Calculations on the tin telluride Sn5Te4 in P-31m with r²SCAN+rVV10 yield a formation energy from the elements of -0.2 eV/atom.

With RPA+ on r²SCAN's orbitals, we obtain for Ta migration by the interstitial mechanism in GaP (zinc-blende, charge +2, unpaired electrons: 3) (remark: If the spin changes on the way, to 1 unpaired electrons, the barrier in r2SCAN could be as low as 1.89 eV; If the spin changes on the way, to 1 unpaired electrons, the barrier in HSE06 could be as low as 2.06 eV) a migration energy for three-dimensional diffusion of 2.29 eV.

Calculations on cubic CaSiO3 perovskite (-2.25% (001) biaxial strain) with AM05 yield a computed smallest direct gap of 5.244 eV.

Calculations on ordered CdSe0.75S0.25 in Pmn2_1 with r²SCAN and r²SCAN+rVV10 yield a n (E ∥ a) of 2.467, a refractive index for light polarized along the b axis of 2.465 and a refractive index nc (E ∥ c) of 2.486. Experimentally, CdSe0.75S0.25 (alloy, P63mc) has a refractive index of 2.38 (film, transmission).

With HISS+SOC, we obtain for Pt3Pb in Pm-3m (on the lattice of Pt3Al) a wavenumber of the lowest-lying optical phonon at the Brillouin zone centre (negative if imaginary) of 133.0 cm-1.

Calculations on Np-237 Moessbauer spectrometry of thallium yttrium neptunium sulfide Tl3Y2NpS6 in C2/m with r²SCAN+rVV10 yield a δIS (Np, rel. to NpAl2) of 20 mm/s.

With r2SCAN, we obtain for La6Cu6O17 in P312 (at 300 K) a median phonon mean free path for heat conduction of 41 nm, a median heat-carrier speed of 2.7 km s⁻¹ and a median relaxation time τ of the heat carriers of 13 ps.

Calculations on ScZn3 in Fm-3m with r2SCAN yield a formation energy from the elements of -0.3 eV/atom.

Calculations on the (110) facet of tantalum niobium tungsten carbide Ta2NbWC4 in P4mm (6.6 Å thick film) with r2SCAN yield a surface energy per unit area of 1.6 J/m^2.

With r²SCAN+rVV10, we obtain for La3SbSe2 in Immm a stiffness matrix element C11 of 116 GPa, a stiffness matrix element C12 of 18.0 GPa, a stiffness matrix element C13 of 71.9 GPa, a stiffness matrix element C22 of 168 GPa, a stiffness matrix element C23 of 17.6 GPa and a stiffness matrix element C33 of 114 GPa.

Calculations on the strontium chromium uranium nitride SrCrU2N5 in Immm with r2SCAN yield a magnitude of ms(Cr) with SOC of 1.86 μ_B and a magnitude of ms(U) with SOC of 0.66 μ_B.

Calculations on intermetallic EuIr2Ga8 in Pbam with r2SCAN yield a V/N of 17 Å3/atom.

Calculations on Tb(HCO2)3 in R3m with r2SCAN yield an avg. on-site spring constant k of Tb of 204 N/m, an avg. on-site spring constant k of H of 228 N/m, an avg. on-site spring constant k of C of 940 N/m and an avg. on-site spring constant k of O of 429 N/m.

With r2SCAN, we obtain for the (100) facet of zirconium tantalum silicide Zr2TaSi in P4_2/n a surface energy per unit area of 1.9 J/m^2.

With r²SCAN+rVV10, we obtain for amorphous hafnium silicon oxynitride (Si/(Hf+Si) = 0.09, N/(N+O) = 0.22) (remark: a learned potential made the glass) a high-frequency dielectric constant ε∞ of 4.79 and a total static dielectric constant of 21.0.

Calculations on the barium bismuth zinc oxide Ba2BiZnO6 in Fm-3m with HSE06 yield a computed single-spin-channel band gap of 1.63 eV.

With HSE06, we obtain for the cesium silver bromide CsAgBr2 in P4/nmm a computed energy gap of 3.1 eV.

With r2SCAN, we obtain for Pd3PtCu3 in R-3 a ħω_p (intraband, unscreened) of 3.82 eV, a minimum unscreened plasma energy over polarizations of 3.46 eV, a −ε′/ε″ (633 nm) of 0.61, a percentage of solar radiation absorbed by an opaque slab of 31 %, a visible light transmission (VLT) through a 10 nm film of 24 % and a width of the energy range where the principal components of Re ε differ in sign of 0.00 eV.

With r2SCAN, we obtain for the (100) facet of barium iridium germanide BaIrGe in P4/nmm (6.3 Å thick film) a mean NN distance of 2.667 Å, a slab thickness d between the centres of the outermost atoms of 5.484 Å and a minimum atomic pair distance r_min of 2.417 Å.

Calculations on the lutetium vanadium sulfide LuV6S8 in P-3m1 with r2SCAN (remark: the magnetic order is undecided) yield a maximum atomic magnetic moment μ_max of 2.23 μ_B, a magnetisation μ0M of 0.22 T and an energetic preference for ferromagnetism over the lowest-lying alternative ordering of -169 meV per magnetic atom.

With r2SCAN, we obtain for the (001) surface of BaCaSn in Pnma (ending in Ba over Sn) a shift of the outer Ba atoms toward the vacuum, relative to the slab midplane of 0.01 Å.

Calculations on the lithium zinc rhenium oxide Li4ZnReO6 in C2 with r²SCAN shifted to the HSE06 gap yield an energy at which direct absorption first reaches 10 per micrometre of 1.68 eV, an α_direct at λ = 589 nm of 32 per μm and an ideal solar cell efficiency η (thickness L = 0.5 μm, direct absorption) of 23.1 %.

Calculations on the lead magnesium zinc sulfide Pb2MgZnS4 in Pmm2 (same cell size and shape as Pb2MgSnS4) with HSEsol yield a computed energy gap of 1.4 eV.

With r²SCAN with HSE06 band edges, we obtain for substitutional Gd on the Ca site in calcium yttrium zirconium oxide CaY2ZrO6 in R3 an unpaired electron count excluding 4f shells at charge +1 of 0.00, an unpaired electron count excluding 4f shells at charge 0 of 1 and an unpaired electron count excluding 4f shells at charge -2 of 1.

Calculations on LaNi3Cu2 in P6/mmm (-2.4% biaxial strain in the (0001) plane) with HSE06 yield an average DOS within approximately ±0.2 eV of the Fermi level of 0.314 states/eV per atom, an elastic strain energy of 14.01 meV per atom and a mean biaxial stress (tension positive) of -6.735 GPa.

With r²SCAN with HSE06 band edges, we obtain for substitutional N on the O site in Sc6TeO12 in R-3 (18f (0.03, 0.19, 0.88), growth conditions giving the lowest defect formation energy) (remark: further charges may be stable) a ΔHf (EF = E_VBM + Eg/2) of 3.58 eV.

Calculations on P on Si's site in Si2SeS3 in Cm (in the growth that favours it most) with r²SCAN+rVV10 with HSE06 band edges yield an E_f(q = +1, EF = E_VBM) of -0.40 eV, an E_f(q = 0, EF = E_VBM) of 1.32 eV and an E_f(q = -1, EF = E_VBM) of 3.50 eV.

Calculations on substitutional Ni on the Ga site in Ga3SiCN3 in Pm with r²SCAN, against HSE06's band edges yield a donor CTL below the CB minimum of 3.38 eV, an acceptor transition level relative to the valence band maximum of 1.81 eV and a deepest defect transition level, from the nearer of the VBM and CBM of 1.81 eV.

Calculations on the magnesium tin bromide MgSn3Br8 in C222 with HSE06 yield a computed energy gap of 1.8 eV.

With WC, we obtain for a (001) slab of intermetallic Ag4Cu (thickness ≈ 9 Å, indexed as {111} in the underlying cubic cell, Zn substituted for the outermost Ag) (remark: doubtful) an average DOS within approximately ±0.2 eV of the Fermi level of 0.343 states/eV per atom.

Calculations on fluorite ThO2(111) with a 4H-CdBr2(0001) [4H polytype] overlayer with r²SCAN+rVV10 with HSE06 band edges yield an Ev(CdBr2) - Ev(ThO2) of -1.31 eV and an Ec(CdBr2) - Ec(ThO2) of -3.45 eV.

Calculations on the rhodium molybdenum oxide Rh2MoO6 in P4_2/mnm with r2SCAN yield a modulus of rigidity of 69 GPa and a Young modulus of 189 GPa.